Calculated properties

tolovkite (IrSbS) (P213)
functional: HSE06 with spin-orbit coupling where it matters, at 300 K
electron density-of-states effective mass (HSE06): 3.89 m₀

YBS₃ (C2/m, no. 12), ε_biax = +2.25% in the (001) plane, all other strains zero
functional: r²SCAN
wavenumber of the lowest-lying optical phonon at the Brillouin zone centre (negative if imaginary): 97.96 1/cm

Rb3Ce3PuS8 (R-3m)
functional: r²SCAN+rVV10
m(Ce): 0.81 μ_B
m(Pu): 4.48 μ_B

Li₄NaNBr₂ (R3̄m, no. 166)
functional: r²SCAN
CBM effective mass: 0.34 m₀

WAg₂O₄ (Pnnm, no. 58)
functional: r²SCAN
average atomic basin volume of silver from Bader analysis: 18.1 Å³
average atomic basin volume of tungsten from Bader analysis: 9.1 Å³
average atomic basin volume of oxygen from Bader analysis: 12.4 Å³

KSbI₄ (C2/m, no. 12)
functional: r²SCAN+rVV10
bulk modulus B_0: 12 GPa

BiTi₂Sc₂Sb (I4mm, no. 107)
functional: r²SCAN + spin-orbit coupling
m_orb(Ti) for M ∥ [1 1̄ 0]: -0.007 μ_B

OsAcSiH (P4/nmm, no. 129)
functional: HSE
calculated bandgap energy: 0.0 eV

ZrSi₂ contact on Cd₂SeTe(110)
functional: r²SCAN
interface energy: 0.317 J m⁻²

CuSr₂F₆ (Cmce, no. 64)
functional: r²SCAN
a: 16.43 Å
unit cell dimension b: 5.721 Å
length of lattice vector c: 5.718 Å
calculated density: 4.359 g/cm3
mean nearest-neighbour distance: 2.149 Å
minimum first-shell distance around Cu: 1.893 Å
observed: a = 16.446, b = 5.708, c = 5.708 Å (diffraction, on the paper's own axes); CuSr2F6 (P-4b2): density = 4.29 g/cm³ (powder, direct density measurement)

amorphous Si₀.₇Al₀.₃Ox
functional: r²SCAN+rVV10
remark: a learned potential made the glass
harmonic specific heat at 500 K: 0.982 J g⁻¹ K⁻¹
harmonic specific heat at 600 K: 1.04 J g⁻¹ K⁻¹

AuHf₂P (R3̄m, no. 166)
functional: r²SCAN
maximum ρλ over the transport axes: 27.6 ×10⁻¹⁶ Ω m²

BaSc₂Se₄O₁₂ (P1̄, no. 2)
functional: r²SCAN
electron effective mass at 33° from the normal to the bc plane: 2.3 m₀
effective mass of electrons at an angle of 28° to the normal of the ab plane: 2.6 m₀
m_e* at 17° from b: 5.3 m₀

Cd₂Na₃AsO₆ (C2/m, no. 12), Li-for-Cd substitution
functional: r²SCAN with HSE06 band edges
remark: further charges may be stable
zero-phonon line (ZPL) for electron capture at q = 0: 1.82 eV
lattice relaxation energy for electron capture by the 0 charge state: 1.03 eV
mean energy of the phonons coupled to electron capture by a center of charge 0: 55 meV
lower bound on the Huang–Rhys factor S for electron capture in charge state 0: 18.7
classical electron capture barrier for charge state 0: 0.15 eV
peak photon energy emitted if electron capture by the 0 charge state is radiative: 0.79 eV

GaTa₄Si (I422, no. 97)
functional: MACE-MPA-0 (machine-learned potential)
wavenumber of the lowest-lying optical phonon at the Brillouin zone centre (negative if imaginary): 70.26 1/cm

Ag3BiO3 (I41), Sn on Bi's site, site 8b at 0.1 0.78 0.63
functional: r²SCAN with HSE06 band edges
ZPL energy for hole capture by the -1 charge state: 1.42 eV
d_FC (hole capture, initial charge state -1): 0.48 eV
average phonon energy for hole capture in charge state -1: 30 meV
lower bound on the electron–phonon coupling strength (Huang–Rhys S) for hole capture at defect charge -1: 16.0
classical barrier ΔE_b for non-radiative hole capture in the -1 charge state: 0.47 eV
emission peak energy for radiative hole capture in charge state -1: 0.94 eV

NbHfC₂ (P4/mmm, no. 123)
functional: r²SCAN
enthalpy of formation: -0.9 eV atom⁻¹

Au₁₀LaSr (Pmmm, no. 47)
functional: r²SCAN
interband part of Im ε(ω) at a photon energy of 3 eV: 7.8
interband part of Im ε(ω) at a photon energy of 5 eV: 5.7

LaBi3Ni4O12 (P1)
functional: r²SCAN
Curie temp.: 286 K
mean-field ordering temperature: 397 K
paramagnetic Curie temperature θ_p: -376 K
magnon bandwidth W: 123 meV

MgTe (R3̄m, no. 166)
functional: r²SCAN+rVV10
specific isochoric heat capacity c_v at T = 298 K: 0.309 J g⁻¹ K⁻¹

C₁₂H₁₆Br₂N₂Na₂O₇S₂ (C2, no. 5)
functional: r²SCAN+rVV10 shifted to the HSE06 gap
RI at 589 nm (along b): 1.71
n (λ = 589 nm, E at 7° to a): 1.76
RI at 589 nm (close to the ab-plane normal): 1.79

NbCs₂SeCl₅ (I4mm, no. 107), (1 0 0)-oriented surface, 14.6 Å thin film
functional: HSE12
remark: doubtful: it includes the strain energy of another functional's geometry
γ_surf: 0.1 J m⁻²

ZnCdPbO₄ (Imma, no. 74)
functional: r²SCAN shifted to the HSE06 gap
calculated absorption onset energy minus bandgap: 0.81 eV
photon energy hν at the 10 per micron onset of direct absorption: 2.66 eV
linear absorption coefficient (direct transitions, 589 nm): 2.2 per μm
ideal PCE at 0.5 μm absorber thickness (direct transitions only): 18.1 %

Ti2NbRh3 (P4/mmm)
functional: r²SCAN
elastic tensor component C11: 299 GPa
elastic tensor component C12: 137 GPa
elastic tensor component C13: 199 GPa
elastic tensor component C33: 275 GPa
elastic tensor component C44: 75.6 GPa
elastic tensor component C66: 49.0 GPa